| Crystal | Symmetry | System | Functional | Volume per atom [Å³/atom] | experiment |
|---|---|---|---|---|---|
| ZnTe | P63/mmc | - | PET-MAD-S 1.6 (machine-learned potential) | 29 | ZnTe (F-43m): volume 28.08 Å³/atom (diffraction) |
| tetragonal Nb$_{2}$AlMo | P4/mmm, No. 123 | - | mBEEF | 17 | - |
| triclinic Cr$_{2}$Ti$_{2}$O$_{7}$ | P$\bar{1}$, No. 2 | - | HSEsol | 10 | - |
| tetragonal Ag$_{2}$InGaS$_{4}$ | I$\bar{4}$, No. 82 | - | HSE06+D3 | 22 | - |
| Al2In2PAsSb2 | Fmm2 | +1% uniaxial strain along [100] | r²SCAN+D3(BJ) | 28 | - |
| cubic Ce$_{3}$Tl | Pm$\bar{3}$m, No. 221 | - | DFT (r2SCAN) | 30 | volume 31.46 Å³/atom (diffraction) |
| wurtzite GaN | - | - | PET-OMAD-S (machine-learned potential) | 11 | volume 11.52 Å³/atom (diffraction) |
| monoclinic ZrS$_{2}$ | C2/m, No. 12 | - | PET-OMAD-S (machine-learned potential) | 22 | - |
| orthorhombic GaO | Immm, No. 71 | under 2 GPa pressure | DFT-PBEsol | 13 | - |
| hexagonal PrPt$_{4}$Ga | P$\bar{6}$m2, No. 187 | - | DFT (r2SCAN) | 18 | - |
| rock salt NaCl | Fm$\bar{3}$m, No. 225 | - | MACE-MPA-0 (a learned potential that was trained on PBE), at its own relaxed structure and not DFT's | 23 | volume 22.42 Å³/atom (295 K, diffraction) |
| orthorhombic TlSmMo$_{2}$O$_{8}$ | Pbcn, No. 60 | - | DFT (r2SCAN) | 16 | - |
| tetragonal CdHg$_{2}$SnTe$_{4}$ | I$\bar{4}$, No. 82 | - | MACE-MPA-0 (machine-learned potential) | 40 | - |
| tetragonal Fe$_{7}$Co$_{5}$PtNi | P4mm, No. 99 | under 10 GPa pressure | EAM (force field) | 11 | - |
| tetragonal AgGaGeSe$_{4}$ | I$\bar{4}$, No. 82 | uniaxial strain ∥ [100]: +1.2% | r²SCAN+D3(BJ)-ATM | 25 | - |
| tetragonal BaAg$_{2}$Sb$_{2}$ | P4/nmm, No. 129 | - | r²SCAN+rVV10 | 27 | - |